Simulation summary

According to PET-OMAD-S (machine-learned potential), bromellite (BeO) (at 3 GPa) has a volume of 6.8 Å³/atom. In the lab, BeO (P63mc) at ambient pressure shows a volume of 6.90 Å³/atom (diffraction).
At the HSE06 hybrid DFT level, cubic Ag1 F6 In1 Rb2 (space group Fm-3m) shows a volume of 18.3 Å³/atom.
At the DFT-LDA level, cubic Ca1 F3 Li1 (space group Pm-3m) shows a volume of 9.7 Å³/atom.
At the GGA-PBE level, rhombohedral Te3 Y2 (space group R-3m) shows a volume of 36.9 Å³/atom.
According to r2SCAN+U, La2FeCrO6 (space group P21/c) has a volume of 12.0 Å³/atom.
At the r2SCAN meta-GGA level, AgAl3Te5 (space group Cc) (no spin) shows a volume of 31.6 Å³/atom.
At the r2SCAN meta-GGA level, tetragonal Ga1 N2 Y1 (space group P-4m2) (biaxially strained by -1% in the (001) plane) shows a volume of 14.6 Å³/atom.
According to PET-OMat-S (machine-learned potential), wurtzite BP (space group P63mc) (uniaxial strain ∥ [0001]: +3%) has a volume of 12.1 Å³/atom. Experiment gives unstrained BP (F-43m) a volume of 11.77 Å³/atom (diffraction).